First-principles data

Cs<sub>2</sub>Na<sub>2</sub>HgP<sub>2</sub> (No. 166) by PET-OMat-S+D3(BJ) (machine-learned potential) -> bulk modulus 14 GPa
tetragonal LaVO4 (I41/amd) by r2SCAN+U -> bulk modulus 115 GPa; vs lab value: LaVO4 (I41/amd): bulk modulus = 93 GPa (nanostructure, high-pressure XRD)
Zr<sub>4</sub>InSnC<sub>2</sub> (No. 187) by r2SCAN -> bulk modulus 132 GPa
RbNp(SO<sub>4</sub>)<sub>2</sub> (No. 14) by r2SCAN -> bulk modulus 32 GPa
Ag6ClF7 (R3) by r2SCAN -> bulk modulus 56 GPa
cubic Na3SbSe4 (I-43m) by r2SCAN+rVV10 -> bulk modulus 24 GPa
Tm2Ni2In (Cmmm) by r2SCAN -> bulk modulus 90 GPa
Ca<sub>3</sub>Si<sub>2</sub>As<sub>4</sub> (No. 14) by r2SCAN -> bulk modulus 54 GPa
dihafnium silicide (No. 194) by r2SCAN -> bulk modulus 139 GPa
La<sub>5</sub>YIn<sub>2</sub>N<sub>2</sub> (No. 139) by SevenNet-0 (machine-learned potential) -> bulk modulus 71 GPa
Hf<sub>3</sub>NbPd<sub>2</sub> (No. 99) by PET-OMat-S (machine-learned potential) -> bulk modulus 139 GPa
GaSiTe<sub>3</sub> (No. 162) by r2SCAN+rVV10 -> bulk modulus 30 GPa